molybdenite (moly disulfide) in P6_3/mmc, #194, Fe interstitial
functional: r2SCAN+rVV10 with HSE06 band edges
(2+/+) level relative to the valence band maximum: 0.10 eV
(2+/+) level's depth below the conduction band minimum: 1.37 eV
(+/0) level relative to the valence band maximum: 0.84 eV
(+/0) level's depth below the conduction band minimum: 0.64 eV
(0/-) level relative to the valence band maximum: 1.27 eV
(0/-) level's depth below the conduction band minimum: 0.20 eV

CoNiPd6 in P4/mmm, #123
functional: r2SCAN+SOC
μ₀M_spin: 0.53 T

Sr3W2O9 in C2/c, #15, O vacancy, site 8f at 0.16 0.01 0.41
functional: DFT-HSE06
remark: further charges may be stable
(2+/+) level relative to the valence band maximum: 3.72 eV
(2+/+) level's depth below the conduction band minimum: 0.58 eV
(+/0) level relative to the valence band maximum: 3.84 eV
(+/0) level's depth below the conduction band minimum: 0.46 eV

Zr2RhIn in P4/mmm
functional: DFT-r2SCAN
G-modulus: 48.9 GPa
modulus of elasticity: 129 GPa
Poisson's ratio: 0.32
density ρ: 8.38 g/cm3
bulk modulus: 121 GPa
universal anisotropic index: 0.08

tetragonal SnO2(101) covered by monoclinic TiS3(001), fit 3
functional: r2SCAN+rVV10 with HSE06 band edges
valence band offset (TiS3 relative to SnO2): 2.25 eV
conduction band offset (TiS3 relative to SnO2): 0.483 eV

Sc3OsC4 in C2/m, holes
functional: r2SCAN+SOC
remark: The undoped crystal's own electrons and holes change the coefficient by 10 μV/K or more up to 10²¹ per cm³ at 300 K, up to 10²¹ at 600 K and up to 10²¹ at 900 K, and the second set's often at heavier doping and lower temperature too. Those values hang on the overlap, and on giving electrons and holes the same relaxation time. r2SCAN can close a real gap. HSE06 gives these bands no gap
(S²σ/τ)_max at T = 300 K: 3.2 ×10¹⁰ W/(m K² s)
(S²σ/τ)_max at T = 600 K: 7.2 ×10¹⁰ W/(m K² s)
(S²σ/τ)_max at T = 900 K: 7.7 ×10¹⁰ W/(m K² s)

IrV2Se6 in P-1, #2
functional: r2SCAN+rVV10
magnetic moment per atom: 0.16 μB/atom

Y20Ge12C in P2/m, #10
functional: DFT-r2SCAN
Bader volume averaged over Y sites: 18.0 Å³
Bader volume averaged over Ge sites: 34.9 Å³
Bader volume averaged over C sites: 22.4 Å³

Na3CaIn3Cl8 in R-3m, #166
functional: DFT-HSE06
computed Eg (direct): 3.55 eV
computed band gap with SOC: 3.08 eV

BiCdS2Br in C2/m, S on Br's site
functional: DFT-HSE06
(3+/-) level relative to the valence band maximum: 0.86 eV
(3+/-) level's depth below the conduction band minimum: 1.72 eV

AgZnF3 in R-3, #148
functional: DFT-r2SCAN
15 component of the elastic stiffness tensor in Voigt notation: 4.0 GPa

hexagonal Mn3Ge in P6_3/mmc, #194, -1.5% uniaxial strain along [0001]
functional: LDA (VWN)
electronic DOS in a window of about ±0.2 eV centered on the Fermi energy: 1.542 states/eV per atom
degree of spin polarisation around EF: -20.96 %
maximum local spin moment: 2.092 μB
experimental value: unstrained Mn3Ge (hexagonal, breathing kagome, P63/mmc): ordered moment = 2.2 μB (for Mn, 10 K, polarized neutron diffraction)